DFT results

In the lab, unstrained MgTe (F-43m) shows a band gap of 3.5 eV (quoted in the Experimental column of Table 1). When zinc-blende magnesium telluride (-2% axial strain in the [110] direction) is calculated with GLLB-SC, the computed band gap is 4.4 eV.

We ran r²SCAN on Ca$_{2}$Mg$_{3}$Cu$_{2}$ (space group C2/m, no. 12) (remark: metallic, and in good metals electrons carry most of the heat) and found that its bulk over shear modulus is 1.88, its longitudinal sound speed is 4.94 km/s, its transverse sound speed is 2.76 km/s, its mean sound speed is 3.07 km/s, its Debye temperature is 322 K and its minimum lattice thermal conductivity is 0.72 W/(m K).

We ran HSE06 on Ba$_{5}$Y$_{2}$Al$_{2}$ZrO$_{13}$ (space group P6$_{3}$/mmc, no. 194) and found that its computed least direct gap is 3.94 eV and its computed band gap with spin-orbit coupling is 3.94 eV.

When La$_{5}$Ir$_{2}$Ag (space group I4/mcm, no. 140) is calculated with r²SCAN, the electrons per atom (filled shells, Ag 4d) is 9.8 and the band centre from the Fermi level (filled shells, Ag 4d) is -4.97 eV.

We ran r²SCAN on BaCu4P2 (space group Cmmm) (remark: metallic, and in good metals electrons carry most of the heat) and found that its bulk over shear modulus is 2.32, its longitudinal sound speed is 4.39 km/s, its transverse sound speed is 2.30 km/s, its mean sound speed is 2.57 km/s, its Debye temperature is 296 K and its minimum lattice thermal conductivity is 0.75 W/(m K).

We ran r²SCAN+rVV10 on PtSi(101) [Pnma] on a WP$_{2}$(021) [Cmc2$_{1}$] substrate and found that its work of separation is 1.92 J/m², its shortest distance across is 2.28 Å and its contact potential is -0.35 eV.

When CuInO$_{2}$(01$\bar{1}$2) [R$\bar{3}$m] on MgBe$_{2}$N$_{2}$(0001) [P$\bar{3}$m1], fit 2 is calculated with r²SCAN+rVV10 with HSE06 band edges, the valence offset (film less substrate) is -0.220 eV and the conduction offset (film less substrate) is -3.96 eV.

We ran r²SCAN on La$_{2}$Au$_{4}$Ga$_{3}$Ge (space group P$\bar{4}$m2, no. 115) and found that its bulk modulus is 101 GPa.

When GdAlO3 (Pnma) is measured, the ordered moment is 6.1 μB (for Gd, below 0.83 of the Néel temperature, neutron diffraction). We ran PBEsol+SOC on gadolinium aluminate (space group R$\bar{3}$c, no. 167) (remark: doubtful) and found that its largest spin moment on one atom is 6.745 μB and its largest orbital moment on one atom, in size is 0.016 μB.

We ran r²SCAN+rVV10 with HSE06 band edges on Bi$_{2}$MoO$_{6}$(110) [Pca2$_{1}$] on GaAs(100) [F$\bar{4}$3m], fit 2 and found that its valence offset (film less substrate) is -2.85 eV and its conduction offset (film less substrate) is -1.11 eV.

When MnIr$_{2}$Co (space group P4/mmm, no. 123) is calculated with LDA, the computed band gap is 0.0 eV.

We ran r²SCAN+rVV10 on Ba2ZnBi2 (space group Ibam) and found that its bulk over shear modulus is 1.85, its longitudinal sound speed is 2.90 km/s, its transverse sound speed is 1.62 km/s, its mean sound speed is 1.80 km/s, its Debye temperature is 161 K and its minimum lattice thermal conductivity is 0.31 W/(m K).

When n-type conduction in CaCuP (space group P6$_{3}$/mmc, no. 194) is calculated with r²SCAN + spin-orbit coupling (remark: The undoped crystal's own electrons and holes change the coefficient by 10 μV/K or more up to 10²⁰ per cm³ at 300 K, up to 10²¹ at 600 K and up to 10²¹ at 900 K, and the second set's often at heavier doping and lower temperature too. Those values, of which some even have their sign reversed, hang on the overlap, and on giving electrons and holes the same relaxation time. r2SCAN can close a real gap. HSE06 gives these bands a gap of 0.40 eV), the Seebeck coefficient at 300 K (doping 1e+18 per cm³) is 11 μV/K, the Seebeck coefficient at 300 K (doping 1e+19 per cm³) is -3 μV/K, the Seebeck coefficient at 300 K (doping 1e+20 per cm³) is -103 μV/K and the Seebeck coefficient at 300 K (doping 1e+21 per cm³) is -81 μV/K.

When YAg$_{6}$Si$_{2}$ (space group P4/mmm, no. 123) is calculated with r²SCAN, the electrons per atom (filled shells, Y 4d) is 2.2, the band centre from the Fermi level (filled shells, Y 4d) is -2.67 eV, the electrons per atom (filled shells, Ag 4d) is 9.8, the band centre from the Fermi level (filled shells, Ag 4d) is -5.08 eV, the electrons per atom (filled shells, Si 3p) is 3.2 and the band centre from the Fermi level (filled shells, Si 3p) is -3.69 eV.

We ran r²SCAN+rVV10 on K$_{2}$Se$_{3}$(110) [Cmc2$_{1}$] on a BaF$_{2}$(111) [Fm$\bar{3}$m] substrate and found that its work of separation is 0.249 J/m², its shortest distance across is 2.55 Å and its interface dipole is -0.102 eV.

When K$_{2}$SrCdBiSb (space group Pmc2$_{1}$, no. 26) is calculated with r²SCAN+rVV10, the electrons per atom (filled shells, K 3p) is 6.0, the band centre from the valence band top (filled shells, K 3p) is -15.08 eV, the electrons per atom (filled shells, Cd 4d) is 10, the band centre from the valence band top (filled shells, Cd 4d) is -8.77 eV, the electrons per atom (filled shells, Bi 6s) is 1.8 and the band centre from the valence band top (filled shells, Bi 6s) is -10.16 eV.

We ran r²SCAN on Mg2Si2As3P (space group C2) and found that its band edge's slope at 300 K (valence edge at a fixed lattice) is 0.18 meV/K, its band edge's zero point shift (valence edge at a fixed lattice) is 37 meV and its band edge's shift at 300 K (valence edge at a fixed lattice) is 74 meV.

We ran r²SCAN on LaNiBi (space group F$\bar{4}$3m, no. 216) and found that its energy of formation is -0.8 eV per atom.

We ran r²SCAN on Th$_{5}$Sc$_{3}$ (space group P4/mmm, no. 123) and found that its resistivity times mean free path along worst axis is 21.4 ×10⁻¹⁶ Ω m².

When Ca$_{3}$Zn$_{9}$Al$_{2}$ (space group Immm, no. 71) is calculated with r²SCAN, the bulk modulus is 64 GPa.

We ran r²SCAN+U shifted to the HSE06 gap on graftonite-type manganese(II) phosphate and found that its refractive index at long wavelengths is 1.70, its electronic permittivity is 2.90, its refractive index at 589 nm is 1.72, its birefringence at long wavelengths is 0.012, its birefringence at 589 nm is 0.013 and its Abbe number is 58.

We ran r²SCAN on a (001)-oriented surface of CaMg$_{2}$Ga (space group Cmcm, no. 63) (outermost layer Mg, subsurface CaGa) and found that its outer atoms move out from slab middle (Mg) is -0.09 Å.

When Hf2TiInC (space group P4/mmm) is calculated with PBEsol, the lowest optical phonon at the zone centre (negative if imaginary) is 123.2 cm⁻¹.

When LiBiCu2O4 (space group P4/nmm) is calculated with r²SCAN, the Curie Weiss temperature is -181 K.

When MgCd$_{2}$Zn$_{2}$O$_{5}$ (space group R3m, no. 160) (+2% equibiaxial strain in (10$\bar{1}$0)) is calculated with SevenNet-0+D3(BJ) (machine-learned potential), the volume is 14 Å³ per atom.

When potassium ferrate(V) (space group I4/mmm, no. 139) is calculated with PBEsol (remark: doubtful), the hole mass (harmonic mean over directions) is 1.700 m_e.

We ran r²SCAN+U on HoMn$_{2}$O$_{5}$ (space group Pbam, no. 55) and found that its electrons per atom (filled shells, Ho 5d) is 1.1, its band centre from the valence band top (filled shells, Ho 5d) is -3.73 eV, its electrons per atom (filled shells, Mn 3d) is 4.8, its band centre from the valence band top (filled shells, Mn 3d) is -3.88 eV, its electrons per atom (filled shells, O 2p) is 5.0 and its band centre from the valence band top (filled shells, O 2p) is -3.25 eV.

We ran r²SCAN+rVV10 on Ca$_{6}$P$_{3}$N (space group R$\bar{3}$, no. 148) (300 K) and found that its frequency below which heat is carried (50%) is 47 cm-1 and its frequency below which heat is carried (90%) is 134 cm-1.

When CaCrB$_{3}$O$_{7}$ (space group Cmme, no. 67) is calculated with r²SCAN+U and HSE06, the strongest infrared line is 1208 cm-1, the strongest infrared line's intensity is 2915 km/mol, the total infrared intensity is 11457 km/mol and the highest polar longitudinal frequency is 1386 cm-1.

We ran r²SCAN on Ba2SrSn2O7 (space group I4/mmm) and found that its bulk modulus is 127 GPa.

When Mg2ScPN4 (space group Pmn21) is calculated with r²SCAN, the computed band gap is 3.1 eV.

When CsAuI$_{2}$Cl$_{2}$ (space group P2$_{1}$/c, no. 14) is calculated with r²SCAN+rVV10, the energy above hull is 79 meV/atom, the cohesive energy is 2.57 eV/atom, the density is 4.46 g/cm³ and the formation energy with spin-orbit coupling is -0.884 eV/atom.